| Crystal | Symmetry | Case | experiment | Functional | Result |
|---|---|---|---|---|---|
| In₃AlP₄ (indium aluminum phosphide) | P-4m2 | - | - | GGA-PBEsol | G_H 35.01 GPa; Hill-averaged Young's modulus 90.29 GPa; elastic tensor component C11 126.4 GPa; elastic tensor component C12 32.92 GPa; elastic tensor component C13 56.09 GPa |
| diamond-cubic Ge | Fd-3m | - | shear modulus = 55 GPa (polycrystal, 298 K), Young's modulus = 132 GPa, Poisson's ratio = 0.26 (diamond, 300 K), Vickers hardness = 7.5 GPa (single crystal, 300 K), longitudinal speed of sound = 5400 m/s | MACE-MPA-0 (machine-learned potential) | G_H 42.40 GPa; Hill-averaged Young's modulus 106.7 GPa; relative total energy (Pm-3m phase taken as zero) -236.2 meV atom⁻¹; Hill-averaged Poisson ratio 0.258; hardness (Vickers, empirical estimate) 6.402 GPa; longitudinal sound speed in the polycrystalline material 5.019 km s⁻¹ |
| HgF₂ (mercury(II) fluoride) | Fm-3m | - | - | GGA-PBEsol | G_H 16.16 GPa; Hill-averaged Young's modulus 46.05 GPa; elastic tensor component C11 152.5 GPa; elastic tensor component C12 77.44 GPa; elastic tensor component C44 8.44 GPa |
| Ta₂Mo₃ intermetallic | R-3m | - | - | PET-OMat-S (machine-learned potential) | G_H 88.58 GPa; Hill-averaged Young's modulus 235.6 GPa; elastic tensor component C11 344.3 GPa; elastic tensor component C12 168.5 GPa; elastic tensor component C13 183.0 GPa; elastic tensor component C33 316.0 GPa |
| YSc₂AlN₄ (yttrium scandium aluminum nitride) | Cmmm | - | - | GGA-PBEsol | G_H 134.3 GPa; Hill-averaged Young's modulus 330.6 GPa; Hill-averaged Poisson ratio 0.231; longitudinal sound speed in the polycrystalline material 8.915 km s⁻¹; speed of sound (shear waves, polycrystal) 5.274 km s⁻¹; Debye temperature (elastic) 776.1 K |
| Pb2Sn2S2TeSe | Pm | 1 + 1 superlattice | - | PET-MAD-S 1.6 (machine-learned potential) | G_H 11.05 GPa; Hill-averaged Young's modulus 28.35 GPa |
| rock-salt ScAs | Fm-3m | - | - | MACE-MPA-0 (machine-learned potential) | G_H 56.04 GPa; Hill-averaged Young's modulus 137.3 GPa; elastic tensor component C11 186.0 GPa; elastic tensor component C12 31.96 GPa; elastic tensor component C44 45.22 GPa; Hill-averaged Poisson ratio 0.225 |
| CdInGaTe₄ (cadmium indium gallium telluride) | I-4 | - | - | PET-OMAD-S (machine-learned potential) | G_H 16.66 GPa; Hill-averaged Young's modulus 41.45 GPa; elastic tensor component C11 38.44 GPa; elastic tensor component C12 18.74 GPa; elastic tensor component C13 21.05 GPa; elastic tensor component C33 46.01 GPa |
| GaInN2 | P-4m2 | - | - | PET-OMAD-S (machine-learned potential) | G_H 70.21 GPa; Hill-averaged Young's modulus 182.6 GPa; elastic tensor component C11 268.1 GPa; elastic tensor component C12 61.03 GPa; elastic tensor component C13 123.8 GPa; elastic tensor component C33 216.7 GPa |
| CdO | Fm-3m | - | - | GGA-PBEsol | G_H 49.11 GPa; Hill-averaged Young's modulus 132.5 GPa; elastic tensor component C11 218.3 GPa; elastic tensor component C12 110.5 GPa; elastic tensor component C44 46.15 GPa; Hill-averaged Poisson ratio 0.349 |
| SrHgO₂ (strontium mercury oxide) | R-3m | -1.5% (0001) biaxial strain | - | GGA-PBEsol | G_H 14.19 GPa; Hill-averaged Young's modulus 39.78 GPa; elastic tensor component C11 81.83 GPa; elastic tensor component C12 39.25 GPa; elastic tensor component C13 55.76 GPa |
| Si | Ia-3 | - | Si (Fd-3m): shear modulus = 66.5 GPa, Young's modulus = 163 GPa (single crystal, listed for {111} crack plane); Si (amorphous): Poisson's ratio = 0.22 (298 K); Si (cubic, Fd-3m): longitudinal speed of sound = 9 km/s; Si (diamond, Fd-3m): Knoop hardness = 1150 kgf/mm² (300 K) | modified Tersoff (force field) | G_H 19.26 GPa; Hill-averaged Young's modulus 54.19 GPa; E − E(diamond structure) 212.5 meV atom⁻¹; Hill-averaged Poisson ratio 0.406; hardness (Vickers, empirical estimate) 2.909 GPa; longitudinal sound speed in the polycrystalline material 6.891 km s⁻¹ |
| GaIn2As2Sb | I-4m2 | - | - | PET-OMat-S (machine-learned potential) | G_H 23.20 GPa; Hill-averaged Young's modulus 59.72 GPa; elastic tensor component C11 80.40 GPa; elastic tensor component C12 22.84 GPa; elastic tensor component C13 36.86 GPa; elastic tensor component C33 67.08 GPa |
| defect chalcopyrite HgAl₂Se₄ | - | - | - | PET-OMAD-S (machine-learned potential) | G_H 19.54 GPa; Hill-averaged Young's modulus 49.55 GPa; elastic tensor component C11 51.59 GPa; elastic tensor component C12 23.05 GPa; elastic tensor component C13 29.72 GPa; elastic tensor component C33 52.83 GPa |
| KF (potassium fluoride) | Fm-3m | - | shear modulus = 16.4 GPa, Young's modulus = 41 GPa, C11 = 64.9 GPa (single crystal, 300 K), C12 = 14.6 GPa (NaCl type, single crystal, 298 K), C44 = 12.32 GPa (cubic, single crystal, 295 K), Poisson's ratio = 0.28 | PET-OMAD-S (machine-learned potential) | G_H 17.92 GPa; Hill-averaged Young's modulus 45.14 GPa; elastic tensor component C11 66.08 GPa; elastic tensor component C12 13.94 GPa; elastic tensor component C44 13.88 GPa; Hill-averaged Poisson ratio 0.260 |
| HfSnTi₂O₈ (hafnium tin titanium oxide) | P2 | - | - | MACE-MPA-0 (machine-learned potential) | G_H 49.00 GPa; Hill-averaged Young's modulus 133.8 GPa; Hill-averaged Poisson ratio 0.365; longitudinal sound speed in the polycrystalline material 6.440 km s⁻¹; speed of sound (shear waves, polycrystal) 2.969 km s⁻¹; Debye temperature (elastic) 423.9 K |
| 3C-silicon carbide | - | +3% uniaxial strain parallel to [111] | unstrained SiC (F-43m): Young's modulus = 450 GPa (polycrystal, CVD, average of commercial grades); unstrained SiC (zinc blende (3C, beta), F-43m): shear modulus = 192 GPa (quoted earlier experiment); unstrained SiC (β, F-43m): Poisson's ratio = 0.19 | GGA-PBEsol | G_H 181.8 GPa; Hill-averaged Young's modulus 418.9 GPa; E_strained − E_unstrained 14.66 meV atom⁻¹; σ_uniaxial (tensile > 0) 15.13 GPa; Hill-averaged Poisson ratio 0.152 |
| zincblende zinc telluride | - | - | shear modulus = 23.5 GPa, Young's modulus = 64 GPa (zincblende, isotropic polycrystal average), C11 = 71.1 GPa (B3, single crystal, 295 K), C12 = 40.9 GPa (cubic), C44 = 31.1 GPa (cubic, single crystal, 298 K) | PET-OMAD-S (machine-learned potential) | G_H 23.45 GPa; Hill-averaged Young's modulus 60.69 GPa; elastic tensor component C11 69.01 GPa; elastic tensor component C12 39.19 GPa; elastic tensor component C44 31.76 GPa; highest zone-center phonon frequency of the computed cell 183.8 cm^-1 |
| BaGe₂ (barium digermanide) | P-3m1 | - | - | PET-OMAD-S (machine-learned potential) | G_H 28.21 GPa; Hill-averaged Young's modulus 70.11 GPa; elastic tensor component C11 84.62 GPa; elastic tensor component C12 25.80 GPa; elastic tensor component C13 30.89 GPa; elastic tensor component C33 66.06 GPa |
| CaGaSnH | P3m1 | - | - | GGA-PBEsol | G_H 33.02 GPa; Hill-averaged Young's modulus 80.28 GPa; elastic tensor component C11 119.0 GPa; elastic tensor component C12 36.43 GPa; elastic tensor component C13 21.25 GPa |
| Al1 Ba1 Ge1 H1 | P3m1 | +0.8% uniaxial strain parallel to [0001] | - | GGA-PBEsol | G_H 39.35 GPa; Hill-averaged Young's modulus 93.59 GPa; elastic tensor component C11 128.2 GPa; elastic tensor component C12 30.03 GPa; elastic tensor component C13 24.80 GPa |
| beta-H₂CdO₂ | - | -2.4% (0001) biaxial strain | - | PBE+D3(BJ) | G_H 22.92 GPa; Hill-averaged Young's modulus 60.12 GPa; elastic tensor component C11 114.1 GPa; elastic tensor component C12 61.36 GPa; elastic tensor component C13 26.51 GPa |
| RbKTe (rubidium potassium telluride) | F-43m | - | - | GGA-PBE | G_H 5.85 GPa; Hill-averaged Young's modulus 15.12 GPa; highest zone-center phonon frequency of the computed cell 91.20 cm^-1; mixing enthalpy with respect to Fm-3m K₂Te and Fm-3m Rb₂Te 7.302 meV atom⁻¹; Hill-averaged Poisson ratio 0.294; longitudinal sound speed in the polycrystalline material 2.673 km s⁻¹ |
| LiBaSb | P63/mmc | - | - | PET-OMAD-S (machine-learned potential) | G_H 23.40 GPa; Hill-averaged Young's modulus 56.03 GPa; elastic tensor component C11 67.93 GPa; elastic tensor component C12 15.28 GPa; elastic tensor component C13 18.21 GPa; elastic tensor component C33 43.13 GPa |
| TiAgAl₂ intermetallic | P4/mmm | - | - | MACE-MPA-0 (machine-learned potential) | G_H 69.94 GPa; Hill-averaged Young's modulus 175.4 GPa; elastic tensor component C11 188.6 GPa; elastic tensor component C12 72.70 GPa; elastic tensor component C13 93.53 GPa; elastic tensor component C33 171.9 GPa |
| CsRb2I3 | P-3m1 | - | - | PET-OMAD-S (machine-learned potential) | G_H 7.61 GPa; Hill-averaged Young's modulus 18.90 GPa; highest zone-center phonon frequency of the computed cell 66.03 cm^-1; mixing enthalpy with respect to Pm-3m CsI and Pm-3m RbI 3.433 meV atom⁻¹; Hill-averaged Poisson ratio 0.242; longitudinal sound speed in the polycrystalline material 2.248 km s⁻¹ |
| Ti2Ag | I4/mmm | - | - | PET-OMAD-S (machine-learned potential) | G_H 31.68 GPa; Hill-averaged Young's modulus 86.30 GPa; elastic tensor component C11 165.1 GPa; elastic tensor component C12 40.50 GPa; elastic tensor component C13 99.55 GPa; elastic tensor component C33 141.7 GPa |
| Li₂CaGeO₄ (lithium calcium germanate) | I-42m | +1.5% (001) biaxial strain | - | GGA-PBEsol | G_H 49.31 GPa; Hill-averaged Young's modulus 124.4 GPa; elastic tensor component C11 203.9 GPa; elastic tensor component C12 34.28 GPa; elastic tensor component C13 60.14 GPa |
| wurtzite indium(III) nitride | P6₃mc | +3% (0001) biaxial strain | InN (P63mc): C11 = 225 GPa (film, grazing-incidence inelastic x-ray scattering), C13 = 108 GPa (film, grazing-incidence inelastic x-ray scattering), C33 = 265 GPa (film, grazing-incidence inelastic x-ray scattering); unstrained InN (P63mc): C12 = 104 GPa (298 K) | GGA-PBEsol | G_H 53.89 GPa; Hill-averaged Young's modulus 139.5 GPa; elastic tensor component C11 193.2 GPa; elastic tensor component C12 81.17 GPa; elastic tensor component C13 75.34 GPa; elastic tensor component C33 170.6 GPa |
| CdHgTe₂ (cadmium mercury telluride) | P-4m2 | - | - | GGA-PBEsol | G_H 13.77 GPa; Hill-averaged Young's modulus 37.20 GPa; elastic tensor component C11 64.19 GPa; elastic tensor component C12 24.92 GPa; elastic tensor component C13 36.09 GPa; elastic tensor component C33 51.81 GPa |
| Ge1 Li2 S4 Sr1 | I-42m | - | - | GGA-PBEsol | G_H 24.78 GPa; Hill-averaged Young's modulus 62.80 GPa; elastic tensor component C11 88.15 GPa; elastic tensor component C12 29.93 GPa; elastic tensor component C13 29.77 GPa; elastic tensor component C33 57.52 GPa |
| elpasolite cesium sodium yttrium chloride | - | - | - | GGA-PBEsol | G_H 11.39 GPa; Hill-averaged Young's modulus 28.92 GPa; elastic tensor component C11 42.95 GPa; elastic tensor component C12 9.85 GPa; elastic tensor component C44 8.84 GPa |